Computed values

With DFT-r2SCAN, we obtain for tetragonal Cu4MnS4 (I-42m) a volume of 16.8 Å³ per atom.

Calculations on cubic LiRhAl2 (Fm-3m) (in the unit cell of LiRhGa2) with DFT-PBEsol yield a density of states within about 0.2 eV of the Fermi level of 0.367 states/eV per atom and a mean Fermi velocity of 8.113 10⁵ m/s.

Calculations on As2O (Pmn21) with derived from perturbation theory for the dielectric response (r2SCAN) yield a birefringence within the layers of 0.414.

Calculations on rhombohedral Lu2Te (R-3m) with r2SCAN+rVV10 yield a largest atomic moment of 0.07 μB, a magnetisation of 0.05 T and a size of the spin polarisation at Fermi level of 6 %.

Calculations on HfTi2N3 (P-3m1) (on the lattice of HfZr2N3) with DFT-PBEsol yield a mean distance to the nearest neighbour of 2.249 Å and a mean distance from the Ti site to its 6 nearest neighbours of 2.261 Å.

With r2SCAN+rVV10, we obtain for SrCaCu4S4 (P21/m) a net magnetic moment of 0.00 μB per atom.

Calculations on 1T-tin diselenide with PBE+D3(BJ) yield a bulk modulus of 35 GPa.

With DFT-r2SCAN, we obtain for cubic Mg2PdSb (Fm-3m) a density of 5.93 g/cm³, an energy above competing phases of 259 meV/atom, a cohesive energy of 2.88 eV/atom and a states at Fermi level of 0.34 per eV per atom.

Experimentally, MnFe2O4 (Fd-3m) has a saturation magnetisation of 0.515 T (298 K). Experimentally, MnFe2O4 (spinel, Fd-3m) has an ordered moment of 4.6 μB (for Mn, 4.2 K, tetrahedral A-site average, about 81% Mn, rest Fe, neutron diffraction). With DFT-r2SCAN, we obtain for orthorhombic manganese ferrite (Pmma) (remark: the magnetic order is undecided) a largest atomic moment of 3.68 μB, a magnetisation of 0.63 T, a size of the spin polarisation at Fermi level of 30 % and a lead of parallel spins over the best other order of -247 meV per magnetic atom.

Calculations on orthorhombic Mn2NI (Pna21) with r2SCAN+rVV10 yield a net magnetic moment of 0.00 μB per atom.

With DFT-r2SCAN, we obtain for tetragonal Sc2RuAg3 (P4/mmm) a phonon-limited resistivity at 300 K along the best direction of 6.65 μΩ cm, a ratio of the highest to the lowest resistivity by direction of 2.36, a phonon-limited resistivity at 77 K by Ziman's formula in r2SCAN of 2.01 μΩ cm, a rise of the phonon-limited resistivity with temperature at 300 K in r2SCAN of 0.35 % per K, a Drude lifetime of the electrons at 300 K in r2SCAN of 18.4 fs and a plasma energy in r2SCAN of 4.96 eV.

With DFT-PBE, we obtain for tetragonal GeSi7 (I-42m) a formation energy of 0.01 eV per atom.

With a calculation of effective masses (r2SCAN on HSE06's structure, without spin-orbit coupling), we obtain for rhombohedral ScIn3O6 (R3) a mean hole mass of 3.17 mₑ, a density-of-states mass of the electrons of 0.30 mₑ, an electron mass in the lightest direction of 0.29 mₑ, an electron mass in the heaviest direction of 0.32 mₑ, an electrons' distance to the next band at their edge of 2.86 eV and a density-of-states mass of the holes of 13.73 mₑ.

With PBE-D3(BJ), we obtain for STF-type SiO2 at 345 K and 6 bar an energy above the quartz form of 10.8 kJ/mol per T.

Experimentally, GaN (F-43m) has a C11 of 285 GPa (4.7 K, picosecond acoustics). Experimentally, GaN (F-43m) has a Young's modulus of 293 GPa (film, Berkovich nanoindentation), a C12 of 149 GPa (film, 515 nm, 295 K, surface Brillouin scattering) and a C44 of 157.7 GPa (film, 515 nm, 295 K, surface Brillouin scattering). Experimentally, GaN (hexagonal, P63mc) has a shear modulus of 121 GPa (Voigt average of measured single-crystal stiffnesses). Calculations on zinc blende gallium nitride with DFT-PBEsol yield a shear modulus (Hill average) of 105.2 GPa, a Young's modulus (Hill average) of 266.0 GPa, an elastic constant C11 of 270.0 GPa, an elastic constant C12 of 147.1 GPa and an elastic constant C44 of 150.8 GPa.

Calculations on TlZnP3O9 (P-6c2) with DFT-r2SCAN yield a formation energy of -2.13 eV per atom.